formula  space group  system  method  remark  result  measured
Br3 H4 N1 Sn1  R3  -  r²SCAN+rVV10  -  conduction-band density-of-states effective mass 0.76 m0; CB effective density of states at 300 K 1.7e+19 cm⁻³; energy separation to the next conduction band 0.36 eV; valence-band hole effective mass 0.29 m0; hole density-of-states effective mass 0.28 m0; hole effective density of states (Nv) at 300 K 3.8e+18 cm⁻³  -
Mn1 Mo2 W2  P4/nmm  -  DFT-r2SCAN  -  ρ_calc 13.40 g/cc; energy relative to competing phases 114 meV atom⁻¹; crystal binding energy relative to isolated atoms 5.98 eV atom⁻¹; N(EF) 0.65 per eV per atom  -
Hf1 O5 Te1  C2/c  -  DFT-r2SCAN  -  net magnetic moment μ 0.00 μB/atom  -
Cd2 Hg1 Te3  Cmc21  -  HSE06 + SOC  -  ratio of a-axis electrical conductivity to relaxation time at 600 K without doping 0.0016 ×10¹⁸ per Ω m s; ratio of a-axis electrical conductivity to relaxation time at 900 K without doping 0.035 ×10¹⁸ per Ω m s; ratio of b-axis electrical conductivity to relaxation time at 600 K without doping 0.0017 ×10¹⁸ per Ω m s; ratio of b-axis electrical conductivity to relaxation time at 900 K without doping 0.036 ×10¹⁸ per Ω m s; relaxation-time-normalized electrical conductivity of the undoped crystal parallel to the c axis at 600 K 0.0018 ×10¹⁸ per Ω m s; relaxation-time-normalized electrical conductivity of the undoped crystal parallel to the c axis at 900 K 0.039 ×10¹⁸ per Ω m s  -
kieserite-type FeSO4·H2O  -  -  r²SCAN0  -  E_form -1.54 eV atom⁻¹  formation enthalpy -1243 kJ/mol for FeH2SO5, or -1.432 eV/atom (298.15 K, compiled experimental value)
Ge1 Sc2 Se1  P63/mmc  -  AM05  doubtful: it includes the strain energy of another functional's geometry  E_form -1.24 eV atom⁻¹  -
C11H15N5OS2  P-1  -  DFT-HSE06  -  computed smallest valence-to-conduction band separation at the same k-point 4.52 eV; computed SOC-corrected band gap 4.52 eV  -
8H-SiC  P63mc  neutral C vacancy, 2b position, (x, y, z) = (1/3, 2/3, 0.22), C-rich chemical potential  DFT-r2SCAN  -  unrelaxed defect formation energy 5.18 eV  -
Sc4BiSe3  Pmmm  neutral Se interstitial, 32-atom cell  DFT-HSE06  -  DOS within ~0.4 eV of EF 0.397 states/eV per atom  -
Ba1 Sr5 Te6  C2/m  temp. 300 K  r²SCAN+rVV10  -  frequency at 50% cumulative lattice thermal conductivity 51 cm⁻¹; frequency at 90% cumulative lattice thermal conductivity 87 cm⁻¹  -
Sr2PoBr2  P-3m1  -  r²SCAN+rVV10  -  average electron effective mass 0.37 m0  -
C18 Mn13 Tb10  I-43m  -  DFT-r2SCAN  -  non-4f contribution to the total magnetic moment 5.03 μB per formula unit; non-4f contribution to the magnetisation 0.11 T; Fermi-level spin polarization in percent (4f moments excluded) -7  -
C2H9N4O5P  P-1  -  r²SCAN + SOC  -  VB spin splitting 0.00 meV; VB spin-splitting coefficient α 0.00 eV Å; conduction-band spin splitting 0.00 meV; spin-splitting coefficient α for conduction electrons 0.00 eV Å  -
O32 W1 Zr15  I-42m  -  Slack's formula on r²SCAN's elastic constants  -  phonon thermal conductivity at T = 300 K (Slack model) 2.1 W/(m·K)  -
Ta1 Ti1 W2  Pmma  (4+4) SL  DFT-r2SCAN  -  ρ_calc 15.10 g/cc; average nearest-neighbor distance 2.748 angstrom; lattice constant a 4.531 angstrom; length of lattice vector b 3.210 angstrom; c 18.05 angstrom; average distance from Ti to its 8 nearest neighbors 2.756 angstrom  -
Ca3 La1 Te6 Y2  C2/m  -  r²SCAN+rVV10  -  interband contribution to ε2 at 3 eV 3.0; interband contribution to ε2 at 5 eV 8.9  -